LiCr2WO6 (space group R3) by r²SCAN -> atomic volume 10.0 Å³/atom
cubic Cd2Na (space group Fd-3m, no. 227) by r²SCAN -> atomic volume 24.5 Å³/atom
RbF·H2O (space group Pnma) by r²SCAN -> atomic volume 13.8 Å³/atom
Nb2HfCN2 (space group I4/mmm) by LDA -> atomic volume 10.8 Å³/atom
cubic PbBa2SbO6 (space group Fm-3m, no. 225) by r²SCAN -> atomic volume 15.5 Å³/atom
Ta2VN3 (space group P-6m2) by PET-OMat-S (machine-learned potential) -> atomic volume 10.2 Å³/atom
trigonal ReCrMoB6 (space group P3m1, no. 156), NM calculation by r²SCAN -> atomic volume 8.7 Å³/atom
Ni5Sb2 (space group C2/m) by PBE -> atomic volume 13.7 Å³/atom [measured: Ni5Sb2 (C2): volume = 13.62 Å³/atom (diffraction)]
rhombohedral MoScC2 (space group R-3m, no. 166) by r²SCAN -> atomic volume 11.1 Å³/atom
rhombohedral TlNaO2 (space group R-3m, no. 166), -1% isotropic strain within the (0001) plane by PET-MAD-S 1.6 (machine-learned potential) -> atomic volume 13.2 Å³/atom
monoclinic Mo2VS4 (space group C2/m, no. 12) by r²SCAN -> atomic volume 16.5 Å³/atom [measured: volume = 16.03 Å³/atom (diffraction)]
trigonal ZnAg2TeI2 (space group P3m1, no. 156) by r²SCAN+rVV10 -> atomic volume 32.0 Å³/atom
Hf2CSn MAX phase by r²SCAN -> atomic volume 17.3 Å³/atom
tetragonal Pt2Si (space group I4/mmm, no. 139), +1.5% [100] uniaxial strain by vdW-DF-C09 -> atomic volume 15.6 Å³/atom [measured: unstrained Pt2Si (I4/mmm): volume = 15.49 Å³/atom (diffraction)]
triclinic SnSiGeO6 (space group P1, no. 1) by rigid-ion Morse (force field) -> atomic volume 16.2 Å³/atom
monoclinic TaGaSrO5 (space group C2/c, no. 15) by r²SCAN -> atomic volume 13.6 Å³/atom